First-principles data

| Formula | Symmetry | System | Method | Remark | Result | measured |
|---|---|---|---|---|---|---|
| KAgCdS2 | P2/c, no. 13 | neutral Cd_i, periodic cell with 30 atoms | HSE06 hybrid DFT | - | calculated widest gap near the Fermi level 1.526 eV; calculated gap between filled and empty levels 1.526 eV | undoped KAgCdS2 (alloy, P-3m1): band gap = 1.92 eV (diffuse reflectance) |
| kesterite CZGeS | I-4, no. 82 | - | B1WC | - | calculated widest gap near the Fermi level 1.824 eV; calculated gap between filled and empty levels 1.824 eV | band gap = 2.11 eV (10 K, optical transmission) |
| InAl2BP4 | R3m, no. 160 | - | r²SCAN0+SOC | - | calculated widest gap near the Fermi level 1.692 eV; calculated gap between filled and empty levels 1.692 eV | - |
| Hf2ZrGeO8 | I-42m, no. 121 | neutral Vac_O (3-fold site), periodic cell with 24 atoms | HSE06 hybrid DFT | - | calculated widest gap near the Fermi level 3.088 eV; calculated gap between filled and empty levels 2.212 eV | - |
| SrCaSSe | R3m, no. 160 | - | r2SCAN meta-GGA | - | calculated widest gap near the Fermi level 2.632 eV; calculated gap between filled and empty levels 2.632 eV | - |
| In2GaAl3Sb6 | Pmm2 | - | HSE06 hybrid DFT | - | calculated widest gap near the Fermi level 1.076 eV; calculated gap between filled and empty levels 1.076 eV | - |
| orthorhombic perovskite scandium orthoaluminate | - | Co_Sc, substituted fraction x = 1/8 | GW (G₀W₀@r²SCAN) | doubtful | calculated widest gap near the Fermi level 2.777 eV | - |
| Mg5Zn2O7 | Immm, no. 71 | Ca_Mg (site 1 of 3), doped with 10% calcium | rev-vdW-DF2 | - | calculated widest gap near the Fermi level 2.949 eV; calculated gap between filled and empty levels 2.949 eV | - |
| InGaPAs | P2221, no. 17 | Sb_As, substituted fraction x = 1/8 | DD-PBE0 | - | calculated widest gap near the Fermi level 0.736 eV; calculated gap between filled and empty levels 0.736 eV | - |
| Bi2Se3O10 | C2/c, no. 15 | - | HSE06 hybrid DFT | - | calculated widest gap near the Fermi level 5.103 eV; calculated gap between filled and empty levels 5.103 eV | - |
| Ga3Al3P4As2 | Pm, no. 6 | Sb_As (next to 1 Al and 3 Ga), substituted fraction x = 1/4 | HSE06 hybrid DFT | - | calculated widest gap near the Fermi level 1.805 eV; calculated gap between filled and empty levels 1.805 eV | - |
| Zn4SSe2Te | R3m | As substituting for S, 1 in 4 | HSE06 hybrid DFT | - | calculated widest gap near the Fermi level 1.841 eV; calculated gap between filled and empty levels 0.000 eV | - |
| Ga23GeSe12S12 | P31m, no. 157 | - | DFT-LDA | doubtful | calculated widest gap near the Fermi level 0.497 eV | - |
| TiSnS2Se2 | P3m1 | - | HSE06+D3(BJ) | - | calculated widest gap near the Fermi level 0.800 eV; calculated gap between filled and empty levels 0.800 eV | - |
| Li2NbO3 | C2/m, no. 12 | - | r2SCAN meta-GGA | - | calculated widest gap near the Fermi level 2.334 eV; calculated gap between filled and empty levels 0.772 eV | - |
| GaSeS | P1 | As substituting for Se (3-fold site), 8.33% As | HSE06 hybrid DFT | - | calculated widest gap near the Fermi level 1.393 eV; calculated gap between filled and empty levels 0.000 eV | - |
| InGa7P6As2 | Cm | - | PBE0 | - | calculated widest gap near the Fermi level 2.615 eV; calculated gap between filled and empty levels 2.615 eV | - |
| gallium monoarsenide | - | - | HSE06 hybrid DFT | - | calculated widest gap near the Fermi level 1.369 eV; calculated gap between filled and empty levels 1.369 eV | band gap = 1.42 eV (296 K, photoluminescence peak) |
| La2PbCl2 | P-3m1, no. 164 | neutral Cl_i, periodic cell with 30 atoms | r²SCAN+D3(BJ) | doubtful | calculated widest gap near the Fermi level 0.615 eV | - |
| MgCdTe2 | Pmn21, no. 31 | - | sX-LDA | - | calculated widest gap near the Fermi level 1.873 eV; calculated gap between filled and empty levels 1.873 eV | - |
| magnesium metasilicate perovskite | - | Na_Mg, substituted fraction x = 1/8 | CAM-B3LYP | - | calculated widest gap near the Fermi level 6.597 eV; net spin moment of the cell 1 μB; largest spin moment on one atom 0.669 μB | undoped MgSiO3 (enstatite, Pbca): band gap = 8.8 eV (300 K, normal-incidence specular reflectance) |
| ScBi3S6 | R-3, no. 148 | As_S (site 2 of 2), substituted fraction x = 1/24 | HSE06 hybrid DFT | - | calculated widest gap near the Fermi level 1.093 eV; net spin moment of the cell 1 μB; largest spin moment on one atom 0.429 μB | - |
| K6MnTe4 | P63mc, no. 186 | neutral Mn_Te (7-fold site), periodic cell with 44 atoms | HSE06 hybrid DFT | doubtful: the moment doesn't fit the electron count, so bands are partly filled on this k-mesh | calculated widest gap near the Fermi level 1.337 eV; calculated gap between filled and empty levels 0.000 eV; net spin moment of the cell 23.5 μB; largest spin moment on one atom 4.614 μB | - |
| Rb2Sb2SSe3 | P1 | K substituting for Rb (next to 1 S and 5 Se), 1 in 8 | TM | - | calculated widest gap near the Fermi level 1.523 eV; calculated gap between filled and empty levels 1.523 eV | - |
| ilmenite-type zinc metagermanate | R-3, no. 148 | Se_Ge, substituted fraction x = 1/8 | RS-DDH | - | calculated widest gap near the Fermi level 3.858 eV; calculated gap between filled and empty levels 3.858 eV | - |
| cinnabar-type mercury(II) selenide | P3221, no. 154 | B_Hg, doped with 16.7% boron | HSE06+D3(BJ) | - | calculated widest gap near the Fermi level 0.871 eV; calculated gap between filled and empty levels 0.000 eV | undoped HgSe (F-43m): band gap = 0.0 eV (zero-gap material) |
| Ba3La4O9 | R3, no. 146 | - | r2SCAN meta-GGA | - | calculated widest gap near the Fermi level 3.328 eV; calculated gap between filled and empty levels 3.328 eV | - |
| double perovskite strontium aluminum tantalate | - | In_Al, substituted fraction x = 1/4 | HSE06 hybrid DFT | doubtful | calculated widest gap near the Fermi level 5.269 eV | - |